Computed values

When Ca₂Ta₂VO₈ [C2/c] is calculated with r2SCAN+U, the max. atomic-sphere spin moment ms is 2.22 μ_B. When C12H10CdN2O4 [I4122] is calculated with r2SCAN+rVV10, the cell volume per atom is 10.2 Å3/atom. When Sc₈C₃O₃N [R-3m] is calculated with DFT-r2SCAN, the average net Bader charge per Sc atom is 1.72 e, the average net Bader charge per C atom is -2.20 e, the average net Bader charge per O atom is -1.52 e and the average net Bader charge per N atom is -1.90 e. When BaSe₃(100) [P-42₁m] is calculated with r2SCAN+rVV10, the surface energy σ is 0.53 J m-2. When La₃BO₃N₂ [Pnma] is calculated with DFT-r2SCAN, the mh* (∥ c) is 1.3 m_0, the b-axis hole effective mass is 2.0 m_0 and the m*h,a is 3.1 m_0. We ran DD-r2SCANH on SrMg₃SnN₄ [Cm] (+2.25% equibiaxial strain in (001), other strain components zero) and found that its calculated band gap is 2.47 eV. We ran DFT-r2SCAN on Lu4ScRu3 [P4/mmm] and found that its incompressibility is 88 GPa. We ran DFT-r2SCAN on Pt2CuGa [I4/mmm] and found that its incompressibility is 214 GPa. We ran r2SCAN with the gap of HSE06, with independent particles on GeTe [Pnma] (gap: HSE06, wavelength: 248, period: 100, width: 30, height: 150) and found that its real part of the film's complex refractive index at 248 nm is 1.79 and its film extinction coefficient at 248 nm is 3.02. When CoPtO2 [R-3m] is calculated with r2SCAN+U, the ħω_p (intraband, unscreened) is 4.85 eV, the lowest principal unscreened plasma frequency is 0.18 eV, the lowest bulk plasmon energy is 5.48 eV, the fraction of incident sunlight absorbed by an opaque specimen is 49 % and the hyperbolic spectral bandwidth Δ(ħω) is 1.06 eV. When Y₂CoGe₄ [Amm2] is calculated with DFT-r2SCAN, the imaginary part of the interband dielectric function at 3 eV is 18 and the imaginary part of the interband dielectric function at 5 eV is 11. We ran DFT-HSE06 on Cs₂SnCl₃Br(100) [I4mm] (thickness t = 5.5 Å) and found that its calculated band gap is 3.69 eV. When RbCaYCl₆ [P-31c] is calculated with r2SCAN+SOC, the VB spin splitting is 0.00 meV, the k-linear spin-splitting coefficient of the valence band is 0.00 eV Å, the conduction-electron spin splitting is 0.00 meV and the spin-splitting strength α in the conduction band is 0.00 eV Å. When GaSbO4 [I41md] is calculated with DFT-r2SCAN (remark: signs depend on the cell's orientation), the linear electro-optic coefficient r33 is 0.45 pm/V, the linear electro-optic coefficient r13 is 0.44 pm/V and the linear electro-optic coefficient r51 is -0.05 pm/V. We ran DFT-r2SCAN on KLi₂SiF₈ [P-1] and found that its energy above the ground-state hull is 57 meV per atom, its cohesive energy is 4.34 eV/atom and its ρ is 2.63 g/cm3. We ran r2SCAN+rVV10 on CdAlSbTe [R3m] (at 600 K) and found that its κL along a is 3.7 W/m-K, its b-axis lattice thermal conductivity is 3.7 W/m-K and its lattice thermal conductivity along the c axis is 2.7 W/m-K. We ran r2SCAN+rVV10 on NbZn [P2₁/m] (remark: doubtful: it includes the strain energy of another functional's geometry) and found that its enthalpy of formation is -0.07 eV/atom. We ran r2SCAN+rVV10 with HSE06 band edges on an As-site vacancy (V(As)) in AsP₅ [Cm] (at the defect's most favorable μ limit) and found that its formation energy for EF in the middle of the band gap is 1.42 eV. We ran DFT-r2SCAN on Ta₂V₃Si [P6₃/mmc] and found that its imaginary part of the interband dielectric function at 0.5 eV is 95, its imaginary part of the interband dielectric function at 0.75 eV is 47, its imaginary part of the interband dielectric function at 1 eV is 35, its imaginary part of the interband dielectric function at 1.25 eV is 39, its imaginary part of the interband dielectric function at 1.5 eV is 35 and its imaginary part of the interband dielectric function at 2 eV is 28. When a random alloy of Ni0.75Co0.25Ta2O6 [P42/mnm] is calculated with r2SCAN+U, the mixing enthalpy ΔH_mix is 0.1 meV per atom, the ΔH_mix/[x(1 − x)] is 0.006 eV per shared site, the ρ is 8.39 g/cm3 and the excess volume over the linear Vegard interpolation between end members is 0.0 %. We ran DFT-r2SCAN on Ba₅LaPt₄ [C2/m] and found that its enthalpy of formation is -0.83 eV/atom. We ran r2SCAN+rVV10 on C₁₁H₈FNO [P-1] and found that its cell volume per atom is 9.3 Å3/atom. As measured, it has a volume of 10.22 Å³/atom (293 K, diffraction). We ran r2SCAN+rVV10 shifted to the HSE06 gap on Cu(H₂PO₂)₂ [P2₁/c] and found that its long-wavelength refractive index is 1.67, its electronic part of the relative permittivity (εel) is 2.79, its refractive index n (λ = 589 nm) is 1.69, its double refraction at long wavelengths is 0.067, its birefringence (λ = 589 nm) is 0.073 and its Abbe number (νd) is 50. When Mg₄Ag₅Ga₂ [C2/m] is calculated with DFT-r2SCAN, the hyperbolic spectral bandwidth Δ(ħω) is 0.00 eV and the absorptive part ε2 of the interband dielectric function averaged from 800 to 2500 nm is 49. When Fe₃Ge₂O₈ [P2₁/c] is calculated with DFT-HSE06, the magnitude of the largest Fe magnetic moment within atomic spheres is 4.03 μ_B and the magnitude of the largest O magnetic moment within atomic spheres is 0.11 μ_B. When LaGaSe2 [Pm] is calculated with r2SCAN+rVV10, the energy above the ground-state hull is 28 meV per atom, the cohesive energy is 4.78 eV/atom and the ρ is 6.19 g/cm3. We ran HSE06+SOC on n-type carriers in wurtz-stannite Ag₂CdSnS₄ and found that its Seebeck coefficient α for a doping density of 1e+18/cm³ at 600 K is -362 μV/K, its Seebeck coefficient α for a doping density of 1e+19/cm³ at 600 K is -178 μV/K and its Seebeck coefficient α for a doping density of 1e+20/cm³ at 600 K is -57 μV/K. We ran HSE06@PBE on hexagonal Li₃P [P6₃/mmc] (pressure: 6 GPa) and found that its calculated smallest valence-to-conduction band gap at the same k-point is 2.829 eV. When BaSrCa₁₄ [Amm2] is calculated with DFT-r2SCAN, the saturation magnetization is 0.029 T and the spin polarisation P(EF) is 2 %. We ran DFT-r2SCAN on MgHf₃N [Pm-3m] and found that its lowest energy change on exchanging the positions of two dissimilar atoms is 0.30 eV. When a random solid solution of MgSe₀.₃₇₈S₀.₆₂₂ [F-43m] is calculated with DFT-HSE06, the calculated band gap is 4.03 eV. When SrFe₂AsN [Cmcm] is calculated with DFT-r2SCAN, the elastic stiffness C11 is 162 GPa, the elastic stiffness C12 is 48.7 GPa, the elastic stiffness C13 is 71.5 GPa, the elastic stiffness C22 is 230 GPa, the elastic stiffness C23 is 40.4 GPa and the elastic stiffness C33 is 161 GPa.